DFT results

- La₄CSeS₂ (No. 10), on the lattice of Y4CSeS2: LDA electronic DOS in a window of about ±0.2 eV centered on the Fermi energy 0.329 states/eV per atom
- Heusler AlCo₂Ta, -1.5% biaxial strain in the (001) plane: HSE electronic DOS in a window of about ±0.2 eV centered on the Fermi energy 0.142 states/eV per atom, spin polarisation of the electronic states near the Fermi level 95.33 %, largest on-site spin moment 1.355 Bohr magnetons, strain energy 6.697 meV per atom, mean biaxial stress (tension positive) -5.440 GPa [measured: unstrained AlCo2Ta (Fm-3m): ordered moment 0.75 μB (for Co)]
- VKCs₂Br₆ (No. 225), on the lattice of Cs2KVCl6: AM05 (remark: doubtful: the average over energy may be far from the value at the Fermi level itself, and can even change the other way) electronic DOS in a window of about ±0.2 eV centered on the Fermi energy 0.704 states/eV per atom
- NbHf₃CN₃ (No. 47), on the lattice of Hf3ZrCN3: HSEsol electronic DOS in a window of about ±0.2 eV centered on the Fermi energy 0.246 states/eV per atom